DFT results

We ran r2SCAN on ZrU4N5 in I4/m (remark: the magnetic order is undecided) and found that its max. atomic moment is 1.41 Bohr magnetons, its saturation magnetisation μ_0M_s is 0.00 T, its abs(P(EF)) is 0.0 % and its FM stabilisation energy against the most favourable competing order is -2 meV per magnetic atom.
We ran r²SCAN+U on Mn5F6 in R-3m and found that its max. atomic moment is 4.27 Bohr magnetons, its saturation magnetisation μ_0M_s is 0.25 T, its abs(P(EF)) is 100 % and its FM stabilisation energy against the most favourable competing order is -138 meV per magnetic atom.
We ran r2SCAN on Co4Na7O12 in C2 (remark: the magnetic order is undecided) and found that its max. atomic moment is 0.99 Bohr magnetons, its saturation magnetisation μ_0M_s is 0.25 T and its abs(P(EF)) is 100 %.
When CoMn6VTi4 in R-3m is calculated with r2SCAN, the max. atomic moment is 2.86 Bohr magnetons, the saturation magnetisation μ_0M_s is 0.72 T and the abs(P(EF)) is 17 %.
When MnI2 (manganese(II) iodide) in I-42d is calculated with r²SCAN+rVV10, the max. atomic moment is 4.38 Bohr magnetons, the saturation magnetisation μ_0M_s is 0.00 T and the FM stabilisation energy against the most favourable competing order is -63.3 meV per magnetic atom. When MnI2 (CdI2 type, P-3m1) is measured, the ordered moment is 4.6 μB (for Mn, helimagnetic phase).
We ran r2SCAN on O1-CoO2 in P-3m1 and found that its max. atomic moment is 0.87 Bohr magnetons, its saturation magnetisation μ_0M_s is 0.00 T and its FM stabilisation energy against the most favourable competing order is -31 meV per magnetic atom.
We ran r²SCAN+U on VBaO3 in P4mm and found that its max. atomic moment is 0.72 Bohr magnetons, its saturation magnetisation μ_0M_s is 0.00 T and its FM stabilisation energy against the most favourable competing order is -48 meV per magnetic atom.
We ran r²SCAN+U+rVV10 on FeBr3 (iron(III) bromide) in R-3c and found that its max. atomic moment is 3.94 Bohr magnetons, its saturation magnetisation μ_0M_s is 0.00 T and its FM stabilisation energy against the most favourable competing order is -127.8 meV per magnetic atom. As measured, FeBr3 (R-3) has an ordered moment of 4.9 μB (single crystal, for Fe, 4.8 K, single-crystal neutron diffraction).
We ran r2SCAN on Y2IrH2 in I4/mmm (remark: the magnetic order is undecided) and found that its max. atomic moment is 0.17 Bohr magnetons, its saturation magnetisation μ_0M_s is 0.01 T, its abs(P(EF)) is 23 % and its FM stabilisation energy against the most favourable competing order is 0.0 meV per magnetic atom.
When Al7Ti6 in R-3m is calculated with r2SCAN, the max. atomic moment is 0.33 Bohr magnetons and the abs(P(EF)) is 9 %.
We ran r²SCAN+U+rVV10 on CsMo2OBr5 in P4/mmm and found that its max. atomic moment is 1.34 Bohr magnetons and its saturation magnetisation μ_0M_s is 0.00 T.
We ran r2SCAN on OsRuBi2O8 in P-1 and found that its max. atomic moment is 1.23 Bohr magnetons, its saturation magnetisation μ_0M_s is 0.00 T and its abs(P(EF)) is 100 %.
When Co2BaS3 in Cmcm is calculated with r2SCAN, the max. atomic moment is 2.01 Bohr magnetons, the saturation magnetisation μ_0M_s is 0.00 T and the FM stabilisation energy against the most favourable competing order is -83 meV per magnetic atom.
We ran r2SCAN on rhombohedral perovskite CuLaO3 and found that its max. atomic moment is 0.71 Bohr magnetons, its saturation magnetisation μ_0M_s is 0.00 T and its FM stabilisation energy against the most favourable competing order is -90 meV per magnetic atom.
We ran r2SCAN on CdFe8Zr3 in R3m and found that its max. atomic moment is 2.55 Bohr magnetons, its saturation magnetisation μ_0M_s is 1.02 T, its abs(P(EF)) is 35 % and its FM stabilisation energy against the most favourable competing order is 14 meV per magnetic atom.
When Li3Ni2MnO6 in C2/m is calculated with r2SCAN, the max. atomic moment is 2.51 Bohr magnetons, the saturation magnetisation μ_0M_s is 0.00 T, the abs(P(EF)) is 0.0 % and the FM stabilisation energy against the most favourable competing order is -10 meV per magnetic atom.